Computed values

Experimentally, CaS (Fm-3m) has a linear thermal expansion coefficient of 17 10⁻⁶/K (rock salt, 298 K), a heat capacity of 47.4 J/(mol K) (300 K) and a standard entropy of 56.5 J/(mol K) (B1, 298 K). rock-salt CaS in Fm-3m was studied in PBEsol, where its mean linear thermal expansion coefficient at 300 K equals 13.41 10⁻⁶/K, its mean Grüneisen parameter at 300 K equals 1.457, its heat capacity at constant pressure at 300 K equals 46.78 J/(mol K) and its entropy at 298.15 K equals 55.70 J/(mol K). CsCl-type LiMg was studied in PBEsol, where its mean linear thermal expansion coefficient at 300 K equals 29.75 10⁻⁶/K, its mean Grüneisen parameter at 300 K equals 1.243, its heat capacity at constant pressure at 300 K equals 47.02 J/(mol K) and its entropy at 298.15 K equals 54.94 J/(mol K). Within PBEsol, Na2BrCl in P4/mmm is found to have a mean linear thermal expansion coefficient at 300 K of 39.78 10⁻⁶/K, a mean Grüneisen parameter at 300 K of 1.724, a heat capacity at constant pressure at 300 K of 102.44 J/(mol K) and an entropy at 298.15 K of 159.40 J/(mol K). TaAl2B6 in R-3m was studied in PET-OMAD-S (machine-learned potential), where its mean linear thermal expansion coefficient at 300 K equals 7.640 10⁻⁶/K, its mean Grüneisen parameter at 300 K equals 1.583, its heat capacity at constant pressure at 300 K equals 145.98 J/(mol K) and its entropy at 298.15 K equals 124.47 J/(mol K). In experiments on NaH (Fm-3m), the linear thermal expansion coefficient is 64 10⁻⁶/K (300 to 673 K), the heat capacity is 36.39 J/(mol K) (298 K) and the standard entropy is 40.02 J/(mol K) (298 K). Within PBEsol, NaH in Fm-3m (remark: doubtful) is found to have a mean linear thermal expansion coefficient at 300 K of 34.86 10⁻⁶/K, a mean Grüneisen parameter at 300 K of 1.224, a heat capacity at constant pressure at 300 K of 35.58 J/(mol K) and an entropy at 298.15 K of 37.98 J/(mol K). As measured, YN (Fm-3m) has a heat capacity of 39.3 J/(mol K) (298 K) and a standard entropy of 37.67 J/(mol K) (298 K). Within PBEsol, B1 YN is found to have a mean linear thermal expansion coefficient at 300 K of 8.238 10⁻⁶/K, a mean Grüneisen parameter at 300 K of 1.754, a heat capacity at constant pressure at 300 K of 42.10 J/(mol K) and an entropy at 298.15 K of 42.08 J/(mol K). Within PET-OMAD-S (machine-learned potential), ordered SrTe0.25S0.75 in Pm-3m, no. 221 is found to have a mean linear thermal expansion coefficient at 300 K of 17.03 10⁻⁶/K, a mean Grüneisen parameter at 300 K of 1.734, a heat capacity at constant pressure at 300 K of 49.28 J/(mol K) and an entropy at 298.15 K of 77.26 J/(mol K). Within PBEsol, SnGe3O8 in Immm is found to have a mean linear thermal expansion coefficient at 300 K of 5.729 10⁻⁶/K, a mean Grüneisen parameter at 300 K of 1.220, a heat capacity at constant pressure at 300 K of 216.0 J/(mol K) and an entropy at 298.15 K of 187.7 J/(mol K). intermetallic YSc3Ni4Bi4 in P-43m, no. 215 was studied in PET-OMAD-S (machine-learned potential), where its mean linear thermal expansion coefficient at 300 K equals 12.03 10⁻⁶/K, its mean Grüneisen parameter at 300 K equals 1.721, its heat capacity at constant pressure at 300 K equals 289.9 J/(mol K) and its entropy at 298.15 K equals 421.1 J/(mol K). Experiment gives MgAgSb (F-43m) a linear thermal expansion coefficient of 21 10⁻⁶/K (300 to 693 K, high-temperature powder X-ray diffraction). MgAgSb (magnesium silver antimonide) in F-43m, no. 216 was studied in PBEsol, where its mean linear thermal expansion coefficient at 300 K equals 16.26 10⁻⁶/K, its mean Grüneisen parameter at 300 K equals 1.848, its heat capacity at constant pressure at 300 K equals 74.31 J/(mol K) and its entropy at 298.15 K equals 118.23 J/(mol K). Within PET-OMAD-S (machine-learned potential), YLuPt2Sb2 (yttrium lutetium platinum antimonide) in P-4m2, no. 115 is found to have a mean linear thermal expansion coefficient at 300 K of 7.853 10⁻⁶/K, a mean Grüneisen parameter at 300 K of 1.407, a heat capacity at constant pressure at 300 K of 146.34 J/(mol K) and an entropy at 298.15 K of 239.34 J/(mol K). Experiment gives TiC (Fm-3m) a linear thermal expansion coefficient of 7.4 10⁻⁶/K (B1 (NaCl), MC_x), a heat capacity of 34 J/(mol K) (298 K) and a standard entropy of 24.3 J/(mol K) (B1, 298 K). Within PBEsol, rock salt TiC in Fm-3m, no. 225 is found to have a mean linear thermal expansion coefficient at 300 K of 5.565 10⁻⁶/K, a mean Grüneisen parameter at 300 K of 1.565, a heat capacity at constant pressure at 300 K of 34.18 J/(mol K) and an entropy at 298.15 K of 23.80 J/(mol K). Within PET-OMAD-S (machine-learned potential), B2 Mg0.5Hg0.5 (MgHg) is found to have a mean linear thermal expansion coefficient at 300 K of 26.69 10⁻⁶/K, a mean Grüneisen parameter at 300 K of 2.122, a heat capacity at constant pressure at 300 K of 50.68 J/(mol K) and an entropy at 298.15 K of 91.22 J/(mol K). When NiAl (Pm-3m) is measured, the linear thermal expansion coefficient is 15 10⁻⁶/K, the heat capacity is 10.984 cal/(mol K) (298 K) and the standard entropy is 12.93 cal/(mol K) (CsCl type, 298 K). Within PBEsol, B2 NiAl is found to have a mean linear thermal expansion coefficient at 300 K of 11.81 10⁻⁶/K, a mean Grüneisen parameter at 300 K of 1.928, a heat capacity at constant pressure at 300 K of 45.92 J/(mol K) and an entropy at 298.15 K of 51.50 J/(mol K). intermetallic CuRh in P4/mmm, no. 123 was studied in PBEsol, where its mean linear thermal expansion coefficient at 300 K equals 10.68 10⁻⁶/K, its mean Grüneisen parameter at 300 K equals 2.165, its heat capacity at constant pressure at 300 K equals 50.24 J/(mol K) and its entropy at 298.15 K equals 66.66 J/(mol K). Experiment gives CaSe (B1, Fm-3m) at ambient pressure a heat capacity of 48.1 J/(mol K) (298.15 K) and a standard entropy of 67 J/(mol K) (298.15 K). rock salt CaSe (at p = 2 GPa) was studied in PBEsol, where its mean linear thermal expansion coefficient at 300 K equals 12.49 10⁻⁶/K, its mean Grüneisen parameter at 300 K equals 1.406, its heat capacity at constant pressure at 300 K equals 48.04 J/(mol K) and its entropy at 298.15 K equals 67.36 J/(mol K).